[r2SCAN+rVV10 shifted to the HSE06 gap] As4BaNa2 (space group C2/c): nb(589 nm) = 3.03, refractive index at 589 nm for light polarized at 36° to a = 3.38, refractive index (589 nm, 21° from c) = 4.43
[r²SCAN] Sc2Sn2Zn (space group P4/mbm): wavelength of the dip in reflectivity = 720 nm, R_min at the reflectivity dip = 50 %
[an estimate of Ce³⁺'s light (r2SCAN+U ΔSCF and a learned potential's force constants)] strontium tetraphosphate (space group P-1): Ce(III) luminescence Stokes shift (est.) = 0.34 eV, est. emission FWHM per band (Ce³⁺ doublet, 300 K) = 230 meV
[r²SCAN] Ba2Co3O8 (space group R-3m): atomic volume = 13 Å³ per atom
[r2SCAN+rVV10] InScTe3 (space group Cmc2_1): atomic volume = 33 Å³ per atom
[r²SCAN] Au3Ga4Sr (space group P4/mmm), (102) surface plane, top layer Ga, then AuGa: half the trace of the surface stress tensor (tensile positive) = 0.2 N/m
[r²SCAN] AuCHf2Ti (space group P4/mmm) (remark: metallic, and in good metals electrons carry most of the heat): B/G = 1.52, longitudinal wave speed cL = 5.18 km/s, transverse elastic wave velocity vt = 3.07 km/s, average speed of sound = 3.40 km/s, Debye temperature θD = 398 K, minimum lattice thermal conductivity κ_min = 0.97 W/m·K
[r²SCAN] YBO2Te (space group Cmc21), (100) surface, ending in YBO2Te over YBO2Te: computed band gap at the surface = 1.66 eV
[rev-vdW-DF2] B2 AgSc (space group Pm-3m): formation energy = -0.3 eV/atom [lab value: formation enthalpy -52.5 kJ/mol, or -0.272 eV/atom]
[LDA] SnGe3Se3Te (space group Amm2): formation energy = -0.3 eV/atom
[GW (G0W0@r2SCAN)] F6GaSb (space group R-3): computed minimum direct band gap = 6.747 eV
[r²SCAN] LaRhTl (space group P-62m): wavelength of the dip in reflectivity = 400 nm, R_min at the reflectivity dip = 44 %
[r²SCAN] GaIrNiTa (space group I-4m2): 5d-projected local density of states at the Fermi level per eV per tantalum atom = 0.099, 3d-projected local density of states at the Fermi level per eV per nickel atom = 0.13, 5d-projected local density of states at the Fermi level per eV per iridium atom = 0.088, 4s-projected local density of states at the Fermi level per eV per gallium atom = 0.001, 4p-projected local density of states at the Fermi level per eV per gallium atom = 0.068
[HSE06] Ag2Cl6MnPd (space group R3): computed lowest direct bandgap = 2.34 eV
[r²SCAN] BHf2Sb (space group P6_3/mmc), Mössbauer signal from 121Sb nuclei: Sb Mössbauer isomer shift with respect to InSb = 0.49 mm/s, quadrupolar coupling constant at the Sb nucleus = 10.07 mm/s, principal component of the electric field gradient at the antimony site = -23.0 ×10²¹ V/m², Sb quadrupolar asymmetry parameter ηQ = 0.00
[r²SCAN] fluorite-type AuIn2: unit cell dimension a = 6.571 Å [lab value: a = 6.51 Å (CaF2 type)]
[r2SCAN+U] NaFeO2 (space group P41212) (remark: without LO-TO splitting): top zone-centre optical mode = 740 1/cm
[HSE06] beta-TaON (space group P21/c), O vacancy (remark: further charges may be stable): PL FWHM (300 K, hole capture, initial charge +1) = 0.51 eV
[r2SCAN+rVV10] film of Hg3S2Cl2(100) [I2_13] on SrTiO3(100) [Pm-3m]: separation work = 0.850 J/m^2, shortest film–substrate distance = 2.08 Å, interface dipole barrier = 2.88 eV
[rMS-RPBEl] Y3Sc7, (100) film, about 8 Å thick ({110} on the underlying cubic axes): E_vac − EF = 3.0 eV
[r²SCAN] Mg3Pd2Si (space group C2/m): bulk modulus K = 73 GPa
[r2SCAN with spin–orbit coupling] CsCO2N5 (space group C2/c), electrons (remark: The electrons are so heavy that they may hop rather than move in bands, which the calculation assumes): thermopower at 300 K for a doping level of 1e+18 cm⁻³ = -805 uV/K, thermopower at 300 K for a doping level of 1e+19 cm⁻³ = -607 uV/K, thermopower at 300 K for a doping level of 1e+20 cm⁻³ = -409 uV/K, thermopower at 300 K for a doping level of 1e+21 cm⁻³ = -218 uV/K
[r2SCAN+U] Li4MnO16P4V3 (space group Pm): fully spin-polarised energy range at the top of the valence band = 0.01 eV, E_CBM(opposite spin) − E_CBM = 0.03 eV
[r2SCAN+U+rVV10 shifted to the HSE06 gap] FeH10O16P4 (space group P-1): refractive index (589 nm, 35° from c) = 1.55, refractive index at 589 nm in a direction 23° from the b axis = 1.60, refractive index at 589 nm for light polarized at 31° to a = 1.62
[r²SCAN] Al3AsGaP3 (space group R3m), lattice parameters set to GaAl3P3Sb values: bulk modulus K = 64 GPa
[r²SCAN] Ag2In5Sc4 (space group P2/m): 3d-projected local density of states at the Fermi level per eV per scandium atom = 1.24, 4d-projected local density of states at the Fermi level per eV per silver atom = 0.063, 5s-projected local density of states at the Fermi level per eV per indium atom = 0.035, 5p-projected local density of states at the Fermi level per eV per indium atom = 0.34
[HSE06] azurite Cu3(CO3)2(OH)2: computed electronic band gap = 3.9 eV
[r²SCAN] O7SrTi2Zn2 (space group Imm2): Fröhlich coupling constant α for electrons = 5.58, effective LO phonon energy ħω_LO = 75 meV
[HSE06] PaCoSn (space group F-43m): computed lowest direct bandgap = 1.41 eV, computed energy gap including spin-orbit interaction = 0.66 eV
[r2SCAN+rVV10 with HSE06 band edges] PbTi3O7(100) [P2_1/m] covered by ZnS(110) [F-43m]: valence-band edge of ZnS above that of PbTi3O7 = 0.121 eV, conduction-band edge of ZnS above that of PbTi3O7 = 0.239 eV
[r²SCAN] Mg4Ni5Sn6 (space group R3m): interband contribution to ε2 at 3 eV = 12, interband contribution to ε2 at 5 eV = 7.1
[r2SCAN+U] Cu2Mn3NiO8 (space group R-3m): net magnetic moment μ = 0.5 μ_B/atom [lab value: CuNi0.5Mn1.5O4 (alloy, spinel): saturation moment per atom 0.45 μB (4.2 K)]